At the r²SCAN+rVV10 shifted to the HSE06 gap level, C8H12FNO4S in P-1, No. 2 shows a static refractive index n(0) of 1.65, an electronic contribution to the dielectric constant of 2.71, a n at 589 nm of 1.67, a long-wavelength birefringence of 0.211, a refractive-index anisotropy at 589 nm of 0.233 and a Vd of 40. According to DFT-PBEsol, LaPt3B in P4mm has a frequency of the lowest Γ-point optical mode (negative values denote imaginary frequencies) of 83.40 cm-1, a ρph(300 K) in the ab plane of 8.190 μΩ cm, an e-ph resistivity at 300 K (I ∥ c) of 8.205 μΩ cm, an electron-phonon coupling constant λ of 0.092 and a conduction-electron mean free path at 300 K of 39.95 nm. At the DFT (r2SCAN) level, Mg2Pd5Sb in Pbam, No. 55 shows an ε2 at 3 eV excluding the intraband (Drude) term of 8.8 and an ε2 at 5 eV excluding the intraband (Drude) term of 5.7. At the r²SCAN+rVV10 level, ClISn in Pnma, No. 62 shows a u_rms(Sn) along a at 298 K of 0.146 Å, an rms displacement of Sn along the b axis at 298 K of 0.166 Å, a root mean square atomic displacement (Sn, ∥ c, 298 K) of 0.178 Å, a u_rms(I) along a at 298 K of 0.159 Å, an rms displacement of I along the b axis at 298 K of 0.125 Å and a root mean square atomic displacement (I, ∥ c, 298 K) of 0.146 Å. In the lab, AlCTi3 (Pm-3m) shows a bulk modulus of 140.4 GPa (powder). At the DFT (r2SCAN) level, AlCTi3 in Cmcm, No. 63 shows a compression modulus of 149 GPa. According to DFT (r2SCAN), potassium hexafluoroarsenate in R-3, No. 148 has a m*_DOS (electrons) of 0.91 m0, an effective density of states for electrons at T = 300 K of 2.2e+19 cm⁻³, a spacing of the two lowest CBs of 4.69 eV, a hole effective mass of 12 m0, a DOS effective mass m*_DOS (holes) of 11 m0 and a valence-band effective DOS at 300 K of 8.6e+20 cm⁻³. According to r²SCAN+D3(BJ)-ATM+SOC, AlBr6InRa in R3, No. 146 has a directionally averaged hole effective mass (harmonic mean) of 2.118 m0 and a mixing energy relative to RaIn2Br6 and RaAl2Br6 in the R3 structure of -12.22 meV per atom. At the DFT (r2SCAN) level, Ca3F7 in C2/m, No. 12 shows an E_f of -3.76 eV/atom. According to r²SCAN+U, by a search for non-collinear orders, iron(III) antimonate in I4_1md, No. 109 has a net magnetic moment (non-collinear calculation) of 0.00 μB per formula unit. According to DFT (r2SCAN), Bi2MnO8Rh in Cmmm, No. 65 has a bare plasma frequency ωpl of 2.35 eV, a root mean square (RMS) electron velocity on the Fermi surface of 3.49 ×10⁵ m/s, a λ × ρ0 of 34.8 ×10⁻¹⁶ Ω m², a lowest free-carrier plasma energy of 1.70 eV, a ħω_p (max) of 3.27 eV and a resistivity–mean free path product along the best axis of 18.1 ×10⁻¹⁶ Ω m². According to DFT (r2SCAN), Rh5Y in P6/mmm, No. 191 has an Y 4d partial density of states at the Fermi level per eV per Y atom of 0.32 and a Rh 4d partial density of states at the Fermi level per eV per Rh atom of 1.22. At the r²SCAN+rVV10 level, the cubic cadmium selenide(100) surface in F-43m, No. 216 shows a surface energy of 0.58 J/m2.